Calculated properties

| crystal | space group | system | theory | remark | result | observed |
|---|---|---|---|---|---|---|
| orthorhombic RbAs | P2$_{1}$2$_{1}$2$_{1}$ | at 300 K | r2SCAN+rVV10 | - | κ$_{lat}$ (a axis) 0.82 W m-1 K-1; phonon thermal conductivity along b 0.43 W m-1 K-1; κ$_{lat}$ (c axis) 0.46 W m-1 K-1 | - |
| monoclinic Ge$_{3}$SeS$_{2}$ | P2$_{1}$/m | at 600 K | r2SCAN+rVV10 | - | phonon thermal conductivity along b 2.1 W m-1 K-1 | - |
| Ba3Sr3NbO8 | R-3m | at 300 K | r2SCAN | metallic, and in good metals electrons carry most of the heat; the lattice part leaves out scattering by electrons, so may be too high | lattice thermal conductivity (k$_{L}$) 1.4 W m-1 K-1; lattice contribution to thermal conductivity in the isotopically pure limit 1.4 W m-1 K-1; lattice thermal conductivity at a grain size of 100 nm 1.2 W m-1 K-1; lattice thermal diffusivity α$_{L}$ 0.72 mm²/s; isochoric heat capacity Cv 1.92 MJ/(m³ K); heat-capacity-weighted anharmonic linewidth-to-frequency ratio in percent 6.2 | - |
| orthorhombic distrontium germanide | Pnma | at 600 K | r2SCAN | - | lattice thermal conductivity (k$_{L}$) 0.71 W m-1 K-1; lattice contribution to thermal conductivity in the isotopically pure limit 0.71 W m-1 K-1; lattice thermal conductivity at a grain size of 100 nm 0.65 W m-1 K-1; lattice thermal diffusivity α$_{L}$ 0.58 mm²/s; isochoric heat capacity Cv 1.22 MJ/(m³ K); heat-capacity-weighted anharmonic linewidth-to-frequency ratio in percent 5.7 | - |
| chalcopyrite lithium indium diselenide | - | at 300 K | r2SCAN+rVV10 | - | κ$_{lat}$ (a axis) 6.1 W m-1 K-1; phonon thermal conductivity along b 6.1 W m-1 K-1; κ$_{lat}$ (c axis) 8.0 W m-1 K-1 | LiInSe2 (Pna21): thermal conductivity = 4.9 W/(m K) (295 K) |
| orthorhombic Ba$_{2}$SrCaSb$_{2}$O | Immm | at 300 K | r2SCAN+rVV10 | - | κ$_{lat}$ (a axis) 2.9 W m-1 K-1; phonon thermal conductivity along b 2.9 W m-1 K-1; κ$_{lat}$ (c axis) 1.2 W m-1 K-1 | - |
| monoclinic Cu$_{2}$MnGeTe$_{2}$S$_{2}$ | C2 | at 300 K | r2SCAN | - | lattice thermal conductivity (k$_{L}$) 4.6 W m-1 K-1; lattice contribution to thermal conductivity in the isotopically pure limit 4.7 W m-1 K-1; lattice thermal conductivity at a grain size of 100 nm 2.2 W m-1 K-1; lattice thermal diffusivity α$_{L}$ 2.8 mm²/s; isochoric heat capacity Cv 1.68 MJ/(m³ K); heat-capacity-weighted anharmonic linewidth-to-frequency ratio in percent 2.4 | - |
| rhombohedral Cu$_{3}$NbSeS$_{3}$ | R3m | at 300 K | r2SCAN | - | κ$_{lat}$ (a axis) 4.5 W m-1 K-1; phonon thermal conductivity along b 4.5 W m-1 K-1; κ$_{lat}$ (c axis) 5.1 W m-1 K-1 | - |
| triclinic BaCuP$_{2}$O$_{7}$ | P$\bar{1}$ | at 600 K | r2SCAN | - | lattice thermal conductivity (k$_{L}$) 1.3 W m-1 K-1; lattice contribution to thermal conductivity in the isotopically pure limit 1.3 W m-1 K-1; lattice thermal conductivity at a grain size of 100 nm 1.2 W m-1 K-1; lattice thermal diffusivity α$_{L}$ 0.45 mm²/s; isochoric heat capacity Cv 2.78 MJ/(m³ K); heat-capacity-weighted anharmonic linewidth-to-frequency ratio in percent 5.2 | - |
| monoclinic InMoO$_{4}$ | P2$_{1}$/c | at 600 K | r2SCAN+U | - | κ$_{lat}$ (a axis) 2.3 W m-1 K-1; phonon thermal conductivity along b 3.5 W m-1 K-1; κ$_{lat}$ (c axis) 3.2 W m-1 K-1 | - |
| tetragonal BiCoIrO$_{6}$ | P4$_{2}$nm | at 600 K | r2SCAN+U | - | lattice thermal conductivity (k$_{L}$) 4.8 W m-1 K-1; lattice contribution to thermal conductivity in the isotopically pure limit 4.8 W m-1 K-1; lattice thermal conductivity at a grain size of 100 nm 3.5 W m-1 K-1; lattice thermal diffusivity α$_{L}$ 1.5 mm²/s; isochoric heat capacity Cv 3.27 MJ/(m³ K); heat-capacity-weighted anharmonic linewidth-to-frequency ratio in percent 3.1 | - |
| orthorhombic Ca$_{5}$Ge$_{2}$P$_{6}$ | Pbam | at 300 K | r2SCAN | - | lattice thermal conductivity (k$_{L}$) 3.4 W m-1 K-1; lattice contribution to thermal conductivity in the isotopically pure limit 3.4 W m-1 K-1; lattice thermal conductivity at a grain size of 100 nm 2.6 W m-1 K-1; lattice thermal diffusivity α$_{L}$ 2.0 mm²/s; isochoric heat capacity Cv 1.70 MJ/(m³ K); heat-capacity-weighted anharmonic linewidth-to-frequency ratio in percent 1.5 | - |
| trigonal BaSnV$_{2}$O$_{8}$ | P$\bar{3}$ | at 300 K | r2SCAN | - | κ$_{lat}$ (a axis) 1.4 W m-1 K-1; phonon thermal conductivity along b 1.4 W m-1 K-1; κ$_{lat}$ (c axis) 0.95 W m-1 K-1 | - |
| AlTe | P63/mmc | at 300 K | r2SCAN+rVV10 | - | lattice thermal conductivity (k$_{L}$) 17 W m-1 K-1; lattice contribution to thermal conductivity in the isotopically pure limit 19 W m-1 K-1; lattice thermal conductivity at a grain size of 100 nm 7.7 W m-1 K-1; lattice thermal diffusivity α$_{L}$ 14 mm²/s; isochoric heat capacity Cv 1.21 MJ/(m³ K); heat-capacity-weighted anharmonic linewidth-to-frequency ratio in percent 0.50 | - |
| Cu2MgSnSe4 | I-42m | at 300 K | r2SCAN | - | κ$_{lat}$ (a axis) 5.0 W m-1 K-1; phonon thermal conductivity along b 5.0 W m-1 K-1; κ$_{lat}$ (c axis) 4.3 W m-1 K-1 | - |
| tetragonal Mn$_{2}$ZrGe$_{4}$O$_{12}$ | P4/nbm | at 600 K | r2SCAN+U | - | κ$_{lat}$ (a axis) 2.3 W m-1 K-1; phonon thermal conductivity along b 2.3 W m-1 K-1; κ$_{lat}$ (c axis) 2.6 W m-1 K-1 | - |